Simulation summary

Compound  Space group  System  experimental value  Theory  Remark  Result
rhombohedral perovskite NiLaO3  -  -  a = 5.462, c = 13.178 Å (trigonal (rhombohedral) perovskite, 300 K, hexagonal setting, powder XRD), density 7.212 g/cm³ (perovskite, from unit-cell volume)  PBEsol  -  a-axis lattice constant 5.411 Å; lattice parameter c 12.94 Å; D_calc 7.456 g/cc; mean nearest-neighbour distance 2.021 Å; average distance from La to its 9 nearest neighbors 2.597 Å
In2Pd4La  I4/mmm, #139  -  -  r²SCAN  -  shear modulus 32.6 GPa; Young's modulus 89.5 GPa; lateral contraction ratio ν 0.37; D_calc 9.78 g/cc; K 116 GPa; A^U 0.17
NaNp2Cl8  P-1  -  -  r2SCAN+rVV10  -  neptunium site moment 3.23 Bohr magnetons
Ni2Mg3  P4/mbm, #127  (201) surface  -  the study of a molecule's splitting in DFT (r2SCAN, on a path from the gas that only a learned potential relaxed)  on (201)  activation barrier E_a for dissociative adsorption of H2(g) calculated with the r2SCAN functional 0 eV
CaSnO3  Imma  holes  -  r2SCAN with spin–orbit coupling  -  thermopower at 300 K for a doping level of 1e+18 cm⁻³ 640 uV/K; thermopower at 300 K for a doping level of 1e+19 cm⁻³ 442 uV/K; thermopower at 300 K for a doping level of 1e+20 cm⁻³ 254 uV/K; thermopower at 300 K for a doping level of 1e+21 cm⁻³ 130 uV/K
Au4NbTi  P4/mmm, #123  -  -  r²SCAN  -  net magnetic moment μ 0.19 μ_B/atom
VNb2C  P63/mmc, #194  -  -  r²SCAN  -  D_calc 7.133 g/cc; mean nearest-neighbour distance 2.357 Å; a-axis lattice constant 3.093 Å; lattice parameter c 13.98 Å; ⟨d⟩ from the V site to its 12 NNs 2.972 Å
PdSe2F  C2221, #20  under uniaxial strain of +3% in the [100] direction, other dimensions fixed  -  r²SCAN  -  lowest Γ-point phonon frequency excluding acoustic modes (imaginary reported as negative) 62.98 cm^-1
ordered Cd0.8Zn0.2S  R3m, #160  -  -  SevenNet-l3i5+D3(BJ) (machine-learned potential)  -  heat of formation -0.71 eV/atom
Rh2CaSr2  Immm, #71  -  -  r²SCAN  -  λ_dip (reflectance) 480 nm; dip reflectance 42 %
CuPd5  C2/m, #12  -  -  r²SCAN  -  zz component of the Cu electric-field-gradient tensor in its principal axis system -0.44 ×10²¹ V/m²; copper electric field gradient (EFG) asymmetry parameter 0.01; Cu quadrupolar coupling constant C_Q (absolute value) 2.34 MHz; highest ν_NQR(Cu) 1.17 MHz
UPaRb2Se6  Fm-3m, #225  -  -  r2SCAN+rVV10  -  m_e* (DOS) 2.8 m₀; conduction-band effective DOS at 300 K 1.2e+20 cm⁻³; energy difference from the first conduction band to the next with the same spin 0.02 eV; effective hole mass 0.48 m₀; valence-band density-of-states effective mass 2.5 m₀; effective density of states in the valence band at 300 K 1e+20 cm⁻³
AuNi3N  Pmmm, #47  -  -  r²SCAN  -  reflectance at 450 nm 48 %; reflectance at 550 nm 52 %; reflectance at 633 nm 57 %; reflectance at 650 nm 58 %
CdMg5S2Se4  P1, #1  -  -  MACE-MPA-0 (machine-learned potential)  without LO-TO splitting  ω_max(Γ) 309 cm^-1
C10H18CuN6S2  P-1  -  -  r2SCAN+rVV10  -  m_e* at 9° from b 11 m₀
BiInSb2O6  Pc, #7  -  -  r²SCAN  doubtful: two programs disagree under PBEsol  a-axis lattice constant 5.488 Å